First-principles data

Compound, Space group, System, Functional, Remark, Result, measured
Ca3InP3, Pnma, -, HSE06, -, computed E_gap 1.67 eV, -
AgLa2RhZn4, #38, -, r2SCAN, -, interband contribution to ε2 at 0.5 eV 86; interband contribution to ε2 at 0.75 eV 41; interband contribution to ε2 at 1 eV 31; interband contribution to ε2 at 1.25 eV 31; interband contribution to ε2 at 1.5 eV 23; interband contribution to ε2 at 2 eV 21, -
AgN2Sr8, #12, -, r2SCAN+rVV10, -, electric field gradient Vzz at Ag 7.41 ×10²¹ V/m²; η of the EFG at Ag 0.04; electric field gradient Vzz at N 0.73 ×10²¹ V/m²; η of the EFG at N 0.75; magnitude of CQ(N) 0.361 MHz; highest N NQR frequency 0.338 MHz, -
B4RuW, #187, -, r2SCAN, -, K0 315 GPa, -
stannite Cu2GeS4Zn, -, "substitutional terbium on the copper site, in the growth that favours it most", r2SCAN with HSE06 band edges, further charges may be stable, ΔEf(q = +2) with the Fermi energy at the VBM 1.56 eV; ΔEf(q = +1) with the Fermi energy at the VBM 2.77 eV; ΔEf(q = 0) with the Fermi energy at the VBM 3.53 eV, -
KCuPO4·H2O, #14, -, r2SCAN, -, elastic constant C46 -4.9 GPa, -
Ga2S2Te2Zn, #1, -, r2SCAN+rVV10, -, computed hydrostatic deformation potential of the lowest direct gap (dE/d ln V) -3.96 eV; bulk modulus B 43.6 GPa, -
Ba2GaInN, #11, -, r2SCAN+rVV10, -, interband contribution to ε2 at 0.5 eV 7.8; interband contribution to ε2 at 0.75 eV 5.5; interband contribution to ε2 at 1 eV 5.3; interband contribution to ε2 at 1.25 eV 7.2; interband contribution to ε2 at 1.5 eV 7.6; interband contribution to ε2 at 2 eV 6.5, -
S3TaTeW, #156, "+3% uniaxial strain along [1-100], other dimensions held", r2SCAN+D3(BJ), -, softest optical mode frequency at q = 0 (negative if unstable) 21.50 1/cm, -
AgFeCr4Se8, F-43m, at 300 K, r2SCAN, -, wavenumber below which modes carry 50% of the heat in a polycrystal with 100 nm grains 49 1/cm; wavenumber below which modes carry 90% of the heat in a polycrystal with 100 nm grains 124 1/cm, -
Ca2Pt2Ga, C2/c, -, PBEsol with spin–orbit coupling, -, phonon energy at which the cumulative resistivity at 77 K reaches 50% of its total 11 meV, -
Ba8SrSb6, R-3, -, r2SCAN+rVV10, without LO-TO splitting, highest Γ-point phonon frequency 119 1/cm, -
B1 CZr, -, "one carbon and one zirconium atom with their lattice sites swapped, charge: 0", r2SCAN, "ends as another defect, in which an exchanged atom lies far from the site that it was given", formation energy of a close antisite pair 16.85 eV, -
α-ZnP2O6, C2/c, at 600 K, r2SCAN, -, lattice thermal conductivity 2.5 W m⁻¹ K⁻¹; lattice thermal conductivity κ_pure of isotopically pure material 2.5 W m⁻¹ K⁻¹; lattice thermal conductivity at a grain size of 100 nm 2.3 W m⁻¹ K⁻¹; phonon thermal diffusivity Dph 0.80 mm²/s; heat capacity at constant volume (Cv) 3.10 MJ/(m³ K); heat-capacity-weighted anharmonic phonon linewidth as a percentage of frequency 4.9, -
BiGa, #10, -, r2SCAN, -, volume per atom 26.2 Å³/atom, -
AuClRb2, #63, -, PET-OMAD-S (machine-learned potential), -, volume per atom 35.5 Å³/atom, -
Ag3FeO8V2, #15, -, r2SCAN+U, -, O 2p PDOS per atom integrated over occupied states 4.9; centroid of the occupied O 2p PDOS (E_VBM = 0) -3.37 eV, -
amorphous Al59La41 oxide, -, -, r2SCAN+rVV10, a learned potential made the glass; this method failed its lab check; its conductivities tend to be low, Allen–Feldman thermal conductivity κAF at 300 K 0.821 W m⁻¹ K⁻¹; thermal diffusivity α at 300 K 0.376 mm²/s, -
"KF(100) on a RbNdS2(0001) substrate, fit 2", -, -, r2SCAN+rVV10 with HSE06 band edges, 4f levels left out, valence band offset ΔEv (positive if lower in RbNdS2) -4.63 eV; conduction band offset ΔEc (positive if lower in RbNdS2) 0.690 eV, -
BaNbO6V, #143, -, r2SCAN, -, optical dielectric constant 4.26; ionic part of the relative permittivity 16.2; index of refraction (n) 2.06; linear birefringence 0.381; below-gap reflectance 0.121; electronic polarisability 16.6 Å³ per formula unit, -
Au11CuLa, #12, -, r2SCAN, -, plasma frequency 4.51 eV; Fermi velocity vF (rms) 7.20 ×10⁵ m/s; product of electrical resistivity ρ and carrier mean free path λ 18.4 ×10⁻¹⁶ Ω m²; min. plasma freq. 3.84 eV; ħω_p (max) 5.03 eV; product of resistivity and electron mean free path along the most favourable axis 15.6 ×10⁻¹⁶ Ω m², -
I4Na2Pb, #65, -, HSE06, -, a 9.246 Å; lattice parameter b 13.14 Å; c lattice constant 4.621 Å; ρ_calc 4.499 g cm⁻³; avg. NN distance rNN 3.247 Å, -
A15 W, -, -, GFN1-xTB (tight binding), -, "speed of sound (longitudinal, polycrystalline) 4.738 km/s; S-wave velocity of the polycrystalline material 2.214 km/s; θD^el 284.7 K", "W (A2, Im-3m): Debye temperature 383 K; W (Im-3m): transverse speed of sound 2.9 km/s; W (Pm-3n): longitudinal speed of sound 4.907 km/s (film, picosecond ultrasonics)"
Ga2Hf4In5, #10, -, r2SCAN, -, "optical dielectric constant (real part, 633 nm) 5.2; Im(ε) at 633 nm 25", -
Cl2F4KTa, #132, -, r2SCAN, -, energy above the convex hull 18 meV/atom; atomization energy per atom 4.79 eV per atom; ρ_calc 3.53 g cm⁻³; E_form (SOC) -2.924 eV per atom, -
Ca2Zn5Si3, P-4m2, -, r2SCAN, -, PDOS(EF) of calcium 3d orbitals per eV per atom of Ca 0.39; PDOS(EF) of zinc 3d orbitals per eV per atom of Zn 0.008; PDOS(EF) of silicon 3p orbitals per eV per atom of Si 0.23, -
InAs(110) on an InTaO4(110) substrate, -, -, r2SCAN+rVV10 with HSE06 band edges, -, valence band offset ΔEv (positive if lower in InTaO4) 2.87 eV; conduction band offset ΔEc (positive if lower in InTaO4) -2.20 eV, -
CuNSr, #62, -, r2SCAN shifted to the HSE06 gap, -, computed onset energy in excess of the band gap Eg 0.09 eV; direct absorption onset at α = 10 μm⁻¹ 1.94 eV; absorption coefficient at 589 nm from direct transitions 16 per μm; photovoltaic efficiency limit of a 0.5 μm film from direct optical transitions 29.9 %, -
diamond (C), -, single vacancy, DD-RSH-CAM, -, "zero-phonon line for electron capture in charge state 0 3.34 eV; ⟨ħω⟩ (e⁻ capture, initial q = 0) 123 meV", -
cubic ZrO2(111) with a Co2Si(001) overlayer, -, -, r2SCAN+rVV10, -, minimum distance across the interface d_min 1.82 Å; interface dipole potential 0.480 eV, -
Be4SeTe3, #115, -, HSE06, -, computed E_gap 2.63 eV, -
O3Te, #12, "2D slab, 1 layer", r2SCAN+D3(BJ), -, valence band maximum below the vacuum level 9.63 eV, -